Simulation summary

According to HSE06, Co3Ru2Cu2 in C2/m (on the lattice of Co3Ni2Cu2) has a net magnetic moment μ of 1.04 μ_B/atom.
At the r²SCAN level, Rb4Hg3F12 in R-3m shows a net magnetic moment μ of 0.00 μ_B/atom.
According to r²SCAN, MnNi5S in P4/mmm has a net magnetic moment μ of 0.00 μ_B/atom.
At the r²SCAN level, Co3Ni4 in I4/mmm shows a net magnetic moment μ of 1.19 μ_B/atom.
According to r²SCAN, VNi2 in Cmcm has a net magnetic moment μ of 0.22 μ_B/atom.
According to rev-vdW-DF2, HfSe5 in Pmmn has a net magnetic moment μ of 0.00 μ_B/atom.
According to r²SCAN+rVV10, BaAg2Te2 in Pnma has a net magnetic moment μ of 0.00 μ_B/atom.
At the r²SCAN+U level, Y2NiTiO6 in P21/c shows a net magnetic moment μ of 0.00 μ_B/atom.
At the r²SCAN+U+rVV10 level, RbBiMnCl6 in P-31c shows a net magnetic moment μ of 0.56 μ_B/atom.
According to r²SCAN+U, Ni2SiO4 in Pnma has a net magnetic moment μ of 0.00 μ_B/atom.
At the PBEsol+SOC level, Fe3Se in Cmcm shows a net magnetic moment μ of 1.98 μ_B/atom.
According to r²SCAN, ordered BaZr0.75Ti0.25O3 in P4/mmm has a net magnetic moment μ of 0.00 μ_B/atom.
At the r²SCAN level, DyNi2Si2 in I4/mmm (remark: 4f moments left out) shows a net magnetic moment μ of 0.00 μ_B/atom.
According to r²SCAN, NiRuAs4 in P2/m has a net magnetic moment μ of 0.06 μ_B/atom.
At the r²SCAN level, RbTlO2 in I-42d shows a net magnetic moment μ of 0.00 μ_B/atom.
According to r²SCAN, Mg3Ni2Ga in Fd-3m has a net magnetic moment μ of 0.00 μ_B/atom.
At the r²SCAN+rVV10 level, RbEuS2 in R-3m shows a net magnetic moment μ of 1.50 μ_B/atom.
At the PBEsol level, Ir2CoNi in C2/m (-0.75% uniaxial strain along [100]) shows a net magnetic moment μ of 0.55 μ_B/atom.
At the r²SCAN level, FeRh2Ir in I4/mmm shows a net magnetic moment μ of 0.00 μ_B/atom.
According to HSE06, AgHf2O3(BO3) in P-1 has a net magnetic moment μ of 0.00 μ_B/atom.
According to LDA, Li4FeN2 in Immm (remark: doubtful: this method may have relaxed the cell to another structure than the given one) has a net magnetic moment μ of 0.00 μ_B/atom.
According to r²SCAN, La11Mg9Ag4 in Cmmm (remark: the magnetic order is undecided) has a net magnetic moment μ of 0.02 μ_B/atom.
At the HISS level, the (010) surface of GdO2 in C2/m (3.9 Å film) shows a net magnetic moment μ of 2.33 μ_B/atom.
According to HSE06, Sr2La2O5 in Cmcm has a net magnetic moment μ of 0.00 μ_B/atom.
According to r²SCAN+rVV10, Ag2MnP2S6 in C2/c has a net magnetic moment μ of 0.00 μ_B/atom.
At the r²SCAN level, SnV3CGe3 in P3m1 (on the lattice of SnSi3CGe3) shows a net magnetic moment μ of 0.38 μ_B/atom.
At the r²SCAN+rVV10 level, Al2GeS in I-42d shows a net magnetic moment μ of 0.00 μ_B/atom.
At the BEEF-vdW level, L12 FePd3 in Pm-3m shows a net magnetic moment μ of 1.07 μ_B/atom. In experiments on it, the net moment is 1.1 μB/atom (reduced to 0 K, by magnetic induction measurements).
According to PBEsol+SOC, Co4Al3Sn in P4/mmm (on the lattice of Co4Al3Ge) has a net magnetic moment μ of 0.11 μ_B/atom.
At the r²SCAN level, Cr4SnSe8 in F-43m shows a net magnetic moment μ of 0.92 μ_B/atom.
According to r²SCAN+U+rVV10, Na2PbMnCl6 in R3 has a net magnetic moment μ of 0.00 μ_B/atom.
At the r²SCAN level, Al2(P2O6)(O2) in P-1 shows a net magnetic moment μ of 0.00 μ_B/atom.